cubic Ti3Pb (space group Pm-3m) / BLYP / density of states within about 0.2 eV of the Fermi level: 1.707 states/eV per atom / mean Fermi velocity: 1.712 10⁵ m/s
cubic LaYAgCu (space group F-43m), (110) surface plane, t_film = 7.6 Å / r2SCAN+SOC / density of states within about 0.2 eV of the Fermi level: 0.971 states/eV per atom
hexagonal BaAgSi (space group P63/mmc), with the lattice vectors of BaCuSi / BLYP / density of states within about 0.2 eV of the Fermi level: 0.650 states/eV per atom
2H-NbSe2 (space group P63/mmc), +4.5% uniaxial strain along [1-100] / r2SCAN+SOC / density of states within about 0.2 eV of the Fermi level: 0.933 states/eV per atom
RuB2 (space group Pmmn), -0.5% biaxial strain in the (010) plane / MGGAC / density of states within about 0.2 eV of the Fermi level: 0.171 states/eV per atom
tetragonal V7Re (space group I4/mmm) / AM05 / density of states within about 0.2 eV of the Fermi level: 1.355 states/eV per atom
orthorhombic NbNi4 (space group Imma), (001) surface plane, t_film = 18.3 Å / DFT (LDA) / density of states within about 0.2 eV of the Fermi level: 0.665 states/eV per atom
tetragonal Sr2Au3AlPb4 (space group P-4m2), with the lattice vectors of Sr2Au3AlGe4 / WC / density of states within about 0.2 eV of the Fermi level: 0.324 states/eV per atom
tetragonal Zr2TiNbN4 (space group P4mm), (110) surface plane, t_film = 11.1 Å / rev-vdW-DF2 / density of states within about 0.2 eV of the Fermi level: 0.378 states/eV per atom
rhombohedral PdCu (space group R-3m) / WC / density of states within about 0.2 eV of the Fermi level: 0.497 states/eV per atom / mean Fermi velocity: 6.021 10⁵ m/s
hexagonal Zr3CoPtNiAl3 (space group P-6) / DFT (LDA) / density of states within about 0.2 eV of the Fermi level: 0.477 states/eV per atom
hexagonal Mg3RhAl3Si2 (space group P-62m), (10-10) surface plane, t_film = 11.6 Å / DFT-r2SCAN / density of states within about 0.2 eV of the Fermi level: 0.316 states/eV per atom
tetragonal NbCu3 (space group I4/mmm) / SOGGA / density of states within about 0.2 eV of the Fermi level: 0.363 states/eV per atom / mean Fermi velocity: 4.105 10⁵ m/s
tetragonal La2BiO2 (space group I4/mmm) / revTPSS / density of states within about 0.2 eV of the Fermi level: 0.157 states/eV per atom
L12-ordered CoPt3 / DFT-r2SCAN / density of states within about 0.2 eV of the Fermi level: 0.795 states/eV per atom / mean Fermi velocity: 4.240 10⁵ m/s / spin polarisation near the Fermi level: -16.95 % / largest spin moment on one atom: 2.208 μB [measured: ordered moment = 1.64 μB (for Co, polarized neutron diffraction)]
tetragonal Ni3Zn (space group P4/mmm) / DFT-HSE06 / density of states within about 0.2 eV of the Fermi level: 0.319 states/eV per atom / spin polarisation near the Fermi level: -31.75 % / largest spin moment on one atom: 1.115 μB
Ba2Ni2Al (space group Immm) / DFT-r2SCAN / density of states within about 0.2 eV of the Fermi level: 0.738 states/eV per atom
tetragonal IrCu8 (space group I4/mmm) / DFT-PBEsol / density of states within about 0.2 eV of the Fermi level: 0.461 states/eV per atom
NiAs-type SnCu (space group P63/mmc) / MS2 / density of states within about 0.2 eV of the Fermi level: 0.298 states/eV per atom / mean Fermi velocity: 11.47 10⁵ m/s
trigonal HfTi3Al2 (space group P-3m1) / DFT-PBEsol / density of states within about 0.2 eV of the Fermi level: 1.034 states/eV per atom / shear modulus (Hill average): 69.89 GPa / Young's modulus (Hill average): 175.7 GPa / elastic constant C11: 221.3 GPa / elastic constant C12: 98.06 GPa / elastic constant C13: 57.87 GPa
tetragonal Sr2BiH2 (space group I4/mmm) / DFT-HSE06 / density of states within about 0.2 eV of the Fermi level: 0.132 states/eV per atom / elastic constant C11: 39.59 GPa / elastic constant C12: 46.38 GPa / elastic constant C13: 21.05 GPa / elastic constant C33: 62.00 GPa / elastic constant C44: 25.70 GPa
tetragonal SrAu4Bi4 (space group I4/m) / optB88-vdW / density of states within about 0.2 eV of the Fermi level: 0.351 states/eV per atom
rhombohedral Pt4Au3 (space group R3) / DFT-r2SCAN / density of states within about 0.2 eV of the Fermi level: 0.839 states/eV per atom
Ti2CSb (space group P63/mmc), (10-10) surface, 5.6 Å film / r2SCAN+SOC / density of states within about 0.2 eV of the Fermi level: 0.767 states/eV per atom
PtCu2Al (space group F-43m) / rSCAN / density of states within about 0.2 eV of the Fermi level: 0.300 states/eV per atom / mean Fermi velocity: 10.75 10⁵ m/s
hexagonal InGa4Bi (space group P6/mmm), (11-20) surface plane, t_film = 9.5 Å / DFT-r2SCAN (remark: doubtful) / density of states within about 0.2 eV of the Fermi level: 0.349 states/eV per atom
Pd5AuAg2 (space group P2/m) / DFT-r2SCAN / density of states within about 0.2 eV of the Fermi level: 0.979 states/eV per atom
tetragonal TiZnIn2 (space group P4/mmm) / optB86b-vdW / density of states within about 0.2 eV of the Fermi level: 0.349 states/eV per atom / mean Fermi velocity: 5.650 10⁵ m/s
monoclinic CdSn2HgSe4 (space group P2/m) / MS-B86bl / density of states within about 0.2 eV of the Fermi level: 0.260 states/eV per atom
rhombohedral Al2GaB6 (space group R-3m) / SG4 / density of states within about 0.2 eV of the Fermi level: 0.126 states/eV per atom
orthorhombic Ni3Cu2Ge (space group Cmmm) / DFT-r2SCAN / density of states within about 0.2 eV of the Fermi level: 0.393 states/eV per atom / shear modulus (Hill average): 74.32 GPa / Young's modulus (Hill average): 197.6 GPa / Poisson's ratio (Hill average): 0.329 / longitudinal speed of sound in a polycrystal: 5.606 km/s / transverse speed of sound in a polycrystal: 2.829 km/s
hexagonal zirconium monoxide, uniaxially strained by +1.6% along [1-100] / DFT (LDA) / density of states within about 0.2 eV of the Fermi level: 0.067 states/eV per atom